## tetragonal zircon BiVO4 in I41/amd
PET-OMAD-S (machine-learned potential) results
average linear thermal expansion coefficient at 300 K: 8.392 ×10⁻⁶ K⁻¹
CTE perpendicular to c at 300 K: 6.230 ×10⁻⁶ K⁻¹
CTE ∥ c at 300 K: 12.71 ×10⁻⁶ K⁻¹
macroscopic Grüneisen parameter at 300 K: 1.256
Cp at 300 K: 118.14 J/(mol K)
S(298.15 K): 145.92 J/(mol K)
observed: BiVO4 (monoclinic, C2/c): linear thermal expansion coefficient 4.664 10⁻⁶/K (ceramic, 298 to 508 K, dilatometry)

## Pd2Ta3 in I4/mmm, -3% biaxial strain in the (100) plane
PBEsol+DMFT results
Sommerfeld constant: 8.160 mJ/(mol K²)

## K2Cu2MgSe4 in C2/m
DFT (r2SCAN) results
ΔE_hull: 64 meV/atom
energy of cohesion: 3.25 eV atom⁻¹
density of states at the Fermi energy: 0.65 per eV per atom
γ_bare: 13.77 mJ/(mol K²)
density: 4.26 g/cm³

## AlY2 in Cmcm
DFT (r2SCAN) results
ΔE_hull: 47 meV/atom
energy of cohesion: 4.23 eV atom⁻¹
density of states at the Fermi energy: 0.80 per eV per atom
γ_bare: 5.70 mJ/(mol K²)
density: 4.26 g/cm³
observed: AlY2 (Pnma): density 4.344 g/cm³ (X-ray density)

## HfO5V2 in Cmcm
PET-OMat, harmonic, on a structure that the potential relaxed and DFT didn't results
first phononic band gap edge ratio from a machine-learned interatomic potential (upper/lower, 1 when there is no gap): 1.03
zero-point energy from a machine-learned potential: 66.0 meV/atom
vibrational entropy at 298 K from a machine-learning potential: 148.8 J/(mol K)

## AuPdY2 in Amm2
DFT (r2SCAN) results
ΔE_hull: 0.0 meV/atom
energy of cohesion: 4.88 eV atom⁻¹
density of states at the Fermi energy: 0.56 per eV per atom
γ_bare: 5.28 mJ/(mol K²)
density: 8.64 g/cm³
E_form (SOC): -0.963 eV atom⁻¹

## scheelite GeO4Zr
DFT (PBEsol) results
average linear thermal expansion coefficient at 300 K: 4.436 ×10⁻⁶ K⁻¹
macroscopic Grüneisen parameter at 300 K: 1.021
Cp at 300 K: 108.90 J/(mol K)
S(298.15 K): 96.48 J/(mol K)

## Au2Nb in I4/mmm
PBEsol+DMFT results
Sommerfeld constant: 5.028 mJ/(mol K²)

## CaMg14NiO16 in Pmmm
r²SCAN+U results
heat capacity at 50 K and constant volume: 19 J/(mol K)
heat capacity at 100 K and constant volume: 150 J/(mol K)
heat capacity at 200 K and constant volume: 448 J/(mol K)
heat capacity at 298 K and constant volume: 598 J/(mol K)
heat capacity at 600 K and constant volume: 739 J/(mol K)
heat capacity at 1000 K and constant volume: 778 J/(mol K)

## GaGe3La2Ni4 in P-4m2
DFT (r2SCAN) results
ΔE_hull: 0.0 meV/atom
energy of cohesion: 4.78 eV atom⁻¹
density of states at the Fermi energy: 0.70 per eV per atom
γ_bare: 16.6 mJ/(mol K²)
density: 7.77 g/cm³

## AuCdTi2 in P4mm, 1 + 1 superlattice
PBEsol+DMFT results
Sommerfeld constant: 4.952 mJ/(mol K²)

## Al2LaPt5 in Immm
DFT (r2SCAN) results
ΔE_hull: 89 meV/atom
energy of cohesion: 5.96 eV atom⁻¹
density of states at the Fermi energy: 0.45 per eV per atom
γ_bare: 8.48 mJ/(mol K²)
density: 13.81 g/cm³
E_form (SOC): -0.982 eV atom⁻¹